Within DFT-r2SCAN, RbTlCl2 (Fd-3m) is found to have a ρ of 4.31 g/cc, an energy above the lowest-energy combination of other phases of 5 meV atom⁻¹ and an atomization energy per atom of 3.05 eV per atom. Within DFT-PBE, lanthanum rhodium germanide (LaRh$_{2}$Ge$_{2}$) (I4/mmm) is found to have a ρ of 8.58 g/cc, an energy above the lowest-energy combination of other phases of -40 meV atom⁻¹, an atomization energy per atom of 5.53 eV per atom and a density of states at the Fermi energy of 0.56 per eV per atom. Within DFT-r2SCAN, scandium fluoride (ScF$_{3}$) (Pnma) is found to have a bulk elastic modulus of 94 GPa. Experimentally, ScF3 (Pm-3m) has a bulk modulus of 60 GPa (powder, high-pressure diffraction in silicone oil). rutile SnO2 (P42/mnm) was studied in DFT-HSE06, where its net magnetization equals 0.00 Bohr magnetons per atom. Within GFN1-xTB (tight binding), ordered Si$_{0.5}$Ge$_{0.5}$ (P-3m1) (+3% biaxial strain in the (0001) plane) is found to have a V/N of 24.1 Å³ per atom. Ta2S (P4/nmm) was studied in r²SCAN+rVV10, where its ω$_{p}$ (maximum over directions) equals 3.81 eV and its plasma frequency spread Δω$_{p}$ (max − min) equals 1.19 eV. Within DFT-PBEsol, ordered HgTe$_{0.5}$S$_{0.5}$ (P-4m2) is found to have a bulk elastic modulus of 49 GPa. cesium rhenium oxide (CsReO$_{4}$) (Fddd) was studied in HSE03, where its calculated widest DOS gap near the Fermi level E$_{F}$ equals 5.244 eV and its calculated gap between the highest occupied and lowest unoccupied levels equals 5.244 eV.